First-principles data

ordered SrTe₀.₇₅S₀.₂₅ (space group P2/c)
functional: r2SCAN+rVV10
volume: 34.5 Å³/atom

PdCuAl2 (space group P4/mmm)
functional: HSE06
volume: 13.7 Å³/atom

TlCe₄S₈ (space group C2/m)
functional: r2SCAN+rVV10
volume: 31.8 Å³/atom

silica (space group P2₁/c)
functional: PBEsol
volume: 16.4 Å³/atom
measured: SiO2 (P3221): volume = 12.57 Å³/atom (diffraction)